formula, symmetry, system, observed, method, result
WZ InP, -, -, "InP (F-43m): standard entropy = 59.8 J/(mol K) (298.15 K, evaluated compilation); InP (cubic, F-43m): heat capacity = 45.44 J/(mol K)", "PET-MAD, harmonic (on a structure that the potential relaxed and DFT didn't)", MLIP ratio of the top to the bottom of the first phonon gap (1 if gapless) 1.71; zero-point energy from a machine-learned potential 37.6 meV/atom; harmonic lattice entropy at 298 K from ML force field phonons 64.2 J/(mol K); MLIP harmonic CV(298 K) 45.2 J/(mol K)
α-LiGaO2, R-3m, -, -, PET-OMAD-S (machine-learned potential), 298.15 K entropy 67.64 J/(mol K)
rhombohedral C₂HfTa, "R3̄m, #166", -, "C2HfTa (alloy, Fm-3m): linear thermal expansion coefficient = 7.41 10⁻⁶/K (95.7% dense, 298 to 2273 K)", PBEsol, lowest zone-center optical phonon frequency (negative if imaginary) 128.4 cm^-1; direction-averaged CLTE at 300 K 5.133 ppm/°C; basal-plane linear expansion coefficient α⊥ at 300 K 5.050 ppm/°C; CTE ∥ c at 300 K 5.299 ppm/°C; Grüneisen parameter at 300 K 1.727; heat capacity at constant pressure (300 K) 75.08 J/(mol K)
hexagonal CN₂Ni, "P6₃/mmc, #194", -, -, "harmonic phonons (r2SCAN, with PBE+U's Born charges)", "upper bound over lower bound of the lowest forbidden phonon frequency range (DFT-r2SCAN, 1 if there is none) 1.51; zero-point vibrational energy (ZPVE) from the r2SCAN meta-GGA 105.6 meV/atom; S_vib(298 K, r2SCAN) 61.6 J/(mol K); Cv (r2SCAN, harmonic, T = 298 K) 65.6 J/(mol K)"
tetragonal Al₂GaN₃, "I4̄m2, #119", -, -, PBEsol, lowest zone-center optical phonon frequency (negative if imaginary) 210.6 cm^-1; direction-averaged CLTE at 300 K 3.345 ppm/°C; Grüneisen parameter at 300 K 0.798; heat capacity at constant pressure (300 K) 96.84 J/(mol K); 298.15 K entropy 74.10 J/(mol K)
BN, F-43m, at 20 GPa, "BN (cubic, F-43m) at ambient pressure: linear thermal expansion coefficient = 4.7 10⁻⁶/K (298 to 1173 K); BN (hexagonal, P63/mmc) at ambient pressure: standard entropy = 14.8 J/(mol K) (298 K); BN (zincblende, F-43m) at ambient pressure: heat capacity = 14.9 J/(mol K) (300 K)", PBE, direction-averaged CLTE at 300 K 1.321 ppm/°C; Grüneisen parameter at 300 K 0.789; heat capacity at constant pressure (300 K) 15.224 J/(mol K); 298.15 K entropy 6.210 J/(mol K)
B2 CuY, -, -, -, PBE, direction-averaged CLTE at 300 K 13.84 ppm/°C; Grüneisen parameter at 300 K 1.531; heat capacity at constant pressure (300 K) 50.54 J/(mol K); 298.15 K entropy 86.82 J/(mol K)
zinc-blende CRu, -, -, -, "PBEsol, quasi-harmonic to first order, at constant pressure", heat capacity at constant pressure at 300 K by PBEsol 36.4 J/(mol K)